DFT results

formula  symmetry  case  expt.  functional  remark  result
Zr$_{2}$AsPS$_{2}$  Imm2  -  -  r²SCAN  -  plasma frequency 1.59 eV; rms Fermi velocity 3.24 ×10⁵ m/s; resistivity times mean free path 70.7 ×10⁻¹⁶ Ω m²; lowest plasma frequency 0.76 eV; highest plasma frequency 2.50 eV; resistivity times mean free path along best axis 30.6 ×10⁻¹⁶ Ω m²
CrWF$_{6}$  R$\bar{3}$  -  -  r2SCAN+U  -  field gradient Vzz (Cr) -0.37 ×10²¹ V/m²; field gradient's asymmetry (Cr) 0.00; quadrupole coupling size (Cr) 1.36 MHz; highest NQR line (Cr) 0.680 MHz; field gradient Vzz (W) -2.22 ×10²¹ V/m²; field gradient's asymmetry (W) 0.00
ordered BaMg$_{2}$In$_{0.5}$Ga$_{1.5}$  P$\bar{4}$m2  -  -  r²SCAN  -  bulk modulus 38 GPa
Na3PS4  Pmn21  -  Na3PS4 (P-421c): band gap 4.05 eV (powder, UV-vis diffuse reflectance)  HSE06  -  calculated band gap 4.0 eV
strontium iodide (SrI$_{2}$)  Fm$\bar{3}$m  (111) surface  -  r²SCAN  -  surface ionization energy 6.5 eV
Mn$_{4}$SiB (11$\bar{2}$0) surface  P3m1  -  -  r²SCAN  perhaps lowered by a distortion  surface energy 1.4 J/m²
delafossite silver aluminate  R$\bar{3}$m  -  -  r²SCAN  -  elastic constant (C11) 318 GPa; elastic constant (C12) 90.7 GPa; elastic constant (C13) 67.3 GPa; elastic constant (C33) 509 GPa; elastic constant (C44) 16.9 GPa; elastic constant (C14) 2.3 GPa
Ti$_{2}$NiRuSb$_{2}$  I$\bar{4}$2d  -  -  r²SCAN  signs depend on the cell's orientation  second-harmonic coefficient (d14) -14.4 pm/V
Sc$_{4}$FeIn$_{3}$  P4/mmm  -  -  r²SCAN  -  mean Bader charge (Sc) 1.32 e; mean Bader charge (Fe) -1.55 e; mean Bader charge (In) -1.25 e
BABF (BaAl(BO$_{3}$)F$_{2}$)  P$\bar{6}$2c  holes  -  r2SCAN+SOC  The holes are so heavy that they may hop rather than move in bands, which the calculation assumes  highest power factor over relaxation time (300 K) 22 ×10¹⁰ W/(m K² s); highest power factor over relaxation time (600 K) 24 ×10¹⁰ W/(m K² s); highest power factor over relaxation time (900 K) 22 ×10¹⁰ W/(m K² s)
Ti6Ni5Ga  P-1  -  -  r²SCAN  -  magnetic moment 0.2 μB per atom
Mo$_{2}$Ga$_{2}$C  P6$_{3}$/mmc  -  -  PBEsol+DMFT  -  largest lasting moment of a d shell in the paramagnet 0.095 μB; largest instantaneous moment of a d shell 1.744 μB
ordered Rb$_{1.5}$K$_{0.5}$TeO$_{3}$  P$\bar{3}$m1  -  -  r²SCAN  -  electron mass (in the ab plane) 1.0 m_e; electron mass (along c) 2.6 m_e
non-crystalline Fe$_{0.61}$B$_{0.29}$Cu$_{0.1}$  -  -  -  r²SCAN  a learned potential made the glass  density 7.30 g/cm³
NaEuAg$_{2}$In$_{4}$  Amm2  -  -  r²SCAN  -  volume 24 Å³ per atom
orthorhombic Ba₂ErCu₃O₇  -  -  -  r²SCAN  -  elastic constant (C11) 245 GPa; elastic constant (C12) 130 GPa; elastic constant (C13) 68.8 GPa; elastic constant (C22) 276 GPa; elastic constant (C23) 65.6 GPa; elastic constant (C33) 159 GPa
Sc$_{4}$Ga$_{3}$N$_{7}$  R$\bar{3}$m  -  -  GGA-PBEsol  -  bulk modulus 216 GPa
U$_{2}$NpHfN$_{4}$  P2/m  -  -  r²SCAN  -  sizes of spin moments (with spin-orbit coupling, Np) 2.55 μB
SnZn$_{3}$S$_{2}$Se$_{2}$  Cmm2  -  -  PBEsol+D3(BJ)  doubtful: it relaxed to a cell whose proportions differ from the given one's by over 8%; without LO-TO splitting  highest zone-center phonon 361 cm⁻¹
NaAsTeO$_{6}$  P$\bar{3}$1c  -  -  r²SCAN  -  mean Bader charge (Na) 0.91 e; mean Bader charge (As) 2.85 e; mean Bader charge (Te) 3.41 e; mean Bader charge (O) -1.19 e
Pt5Cu  P-6m2  -  -  EAM (force field)  -  volume 14 Å³ per atom
Th$_{2}$N$_{2}$Te  I4/mmm  at 600 K  -  r²SCAN  -  frequency below which heat is carried in 100 nm grains (50%) 93 cm-1; frequency below which heat is carried in 100 nm grains (90%) 442 cm-1
Y$_{2}$Rh$_{5}$Zn$_{2}$Sn  P4/mbm  -  -  r²SCAN  -  formation energy -0.7 eV per atom
PbCdMnCl6  P-31c  -  -  HSE06  -  sizes of the largest moments within atomic spheres (Mn) 4.50 μB
C$_{5}$H$_{7}$N$_{3}$S  P2$_{1}$/c  -  -  r2SCAN+rVV10  -  electrons per atom (filled shells, S 3p) 4.0; band centre from the valence band top (filled shells, S 3p) -2.63 eV
Sc$_{4}$PtCu$_{2}$Al  R$\bar{3}$m  -  -  r²SCAN  -  electrons per atom (filled shells, Al 3p) 2.8; band centre from the Fermi level (filled shells, Al 3p) -2.28 eV
Mg$_{2}$Pd$_{3}$Sb$_{2}$  R3m  -  -  r²SCAN  -  states at the Fermi level 0.39 per eV per atom
CaAgScS3  Cmcm  -  -  HSE06  -  calculated band gap 2.2 eV
Ga$_{7}$Te$_{10}$  R32  mobile electrons  -  r2SCAN+SOC  The undoped crystal's own electrons and holes change the coefficient by 10 μV/K or more up to 10¹⁸ per cm³ at 900 K, and the second set's often at heavier doping and lower temperature too. Those values hang on the gap, and on giving electrons and holes the same relaxation time. r2SCAN usually makes a gap too narrow. In the DFT code and without spin-orbit coupling, HSE06 gives these bands a gap of 1.58 eV  Seebeck coefficient at 900 K (doping 1e+18 per cm³) -520 μV/K; Seebeck coefficient at 900 K (doping 1e+19 per cm³) -521 μV/K; Seebeck coefficient at 900 K (doping 1e+20 per cm³) -327 μV/K; Seebeck coefficient at 900 K (doping 1e+21 per cm³) -129 μV/K
Na2ZnS2  Ibam  (010) surface  -  HSE06, as a correction to r2SCAN+rVV10  -  surface ionisation energy by HSE06 5.32 eV; surface electron affinity by HSE06 at the most stable face 1.68 eV
CuPN$_{2}$  I$\bar{4}$2d  substitutional iridium impurity at the copper site (Ir$_\text{Cu}$), 1 in 10  -  LDA  doubtful: it includes the strain energy of another functional's geometry  substitution energy 3.6 eV
R-3 CrI3(0001) on Fm-3m Mg2Ge(111)  -  -  -  r2SCAN+rVV10 with HSE06 band edges  -  valence offset (film less substrate) -0.96 eV; conduction offset (film less substrate) 0.10 eV